Computed values

With r²SCAN, we obtain for the magnesium–vacancy pair moving on the gallium sublattice in β-Ga₂O₃ (net charge -4) (remark: The guest and the vacancy have formal charges of one sign, so they may repel, and be kept together only by the definition) an energy barrier for migration along [0 1 0] of 1.94 eV, a highest saddle-point energy for solute jumps of 1.87 eV and an Em (3D, upper bound) of 2.70 eV.
With r²SCAN shifted to the HSE06 gap, we obtain for F₆PuRb₃ [C2] an optical absorption edge at 1 μm⁻¹ (direct transitions only) of 5.56 eV, a computed onset energy in excess of the band gap Eg of 2.20 eV, an optical absorption edge at 10 μm⁻¹ (direct transitions only) of 5.99 eV, a direct absorption coefficient at 589 nm of 0.00 per μm and a limiting efficiency of a 0.5-micrometre-thick solar cell based on the direct absorption spectrum of 0.1 %.
Calculations on Mg3Rh2IrIn3 [P-62m] with r²SCAN yield a N(EF) with SOC of 0.44 per eV per atom.
Calculations on Al₄CuZn [I4₁/amd] with HISS yield a N(E) within ~0.4 eV of EF of 0.210 states/eV per atom.
With PBEsol, we obtain for Pd3Tl2SeS [R3m] an E_f of -0.4 eV atom⁻¹.
With HSE06 with r²SCAN's spin-orbit shift, we obtain for a bilayer with LaOCl on top of MoTe₂ a computed band gap of MoTe₂ of 1.37 eV and a computed band gap of LaOCl of 5.90 eV.
Calculations on K4ScPu3S8 [R-3m] with HSE06 yield a computed bandgap energy of 2.1 eV.
Calculations on MgPd₂Zr [Fm-3m] with r²SCAN (remark: metallic, and in good metals electrons carry most of the heat) yield a ratio of bulk modulus to shear modulus of 3.28, a speed of sound (longitudinal) of 4.87 km s⁻¹, a transverse wave speed cT of 2.27 km s⁻¹, an average speed of sound of 2.55 km s⁻¹, a T_Debye of 294 K and a minimum lattice thermal conductivity of 0.78 W/m·K.
Calculations on BaGeO₆Te [P-6c2] with G0W0@r²SCAN yield a computed minimum direct G0W0 band gap without excitonic effects of 6.28 eV.
With r²SCAN+rVV10, we obtain for AuBi [Fm-3m] an E_f of 0.0 eV atom⁻¹.
With r²SCAN, we obtain for Be₃GeNi₅Si [R3m] a density ρ of 7.07 g/cm3, a cohesive energy per atom of 4.73 eV atom⁻¹ and a DOS at the Fermi level of 0.457 per eV per atom.
With r²SCAN, we obtain for hcp Hf (+1% biaxial strain in the (10-10) plane) a cell parameter along the c axis of 5.090 Å, a density ρ of 13.11 g/cm3, an average nearest-neighbor distance of 3.144 Å, a d_min(Hf–first shell) of 3.144 Å, a longest Hf–X distance (X = first-shell neighbor) of 3.231 Å and an out-of-plane strain normal to (10-10) of -0.721 %. Experiment gives unstrained Hf (P63/mmc) a = 3.195, c = 5.051 Å. Experiment gives unstrained Hf (α, P63/mmc) a density of 13.1 g/cm³ (300 K).
With r²SCAN with spin–orbit coupling, we obtain for Al₃CuP₂Se₂ [P-4m2] (remark: The undoped crystal's own electrons and holes change the coefficient by 10 μV/K or more up to 10¹⁸ per cm³ at 900 K, and the second set's often at heavier doping and lower temperature too. Those values hang on the gap, and on giving electrons and holes the same relaxation time. r2SCAN usually makes a gap too narrow. HSE06 gives these bands a gap of 1.87 eV) an undoped thermopower S at 600 K with relaxation time inversely proportional to the DOS of -976 uV/K and an undoped thermopower S at 900 K with relaxation time inversely proportional to the DOS of -660 uV/K.
Calculations on LuPdIn [P-62m] with r²SCAN yield a density ρ of 10.58 g/cm3, a decomposition energy ΔEd (compound minus competing phases) of -29 meV per atom, a cohesive energy per atom of 4.47 eV atom⁻¹ and a DOS at the Fermi level of 0.70 per eV per atom.
With r²SCAN, we obtain for MgSi₃ [P2₁/m] a density ρ of 2.21 g/cm3, a decomposition energy ΔEd (compound minus competing phases) of 59 meV per atom, a cohesive energy per atom of 3.95 eV atom⁻¹ and a DOS at the Fermi level of 0.04 per eV per atom.
With r²SCAN, we obtain for Ag₃La₄Ni₂ [P2/m] an elastic stiffness C46 of -3.1 GPa.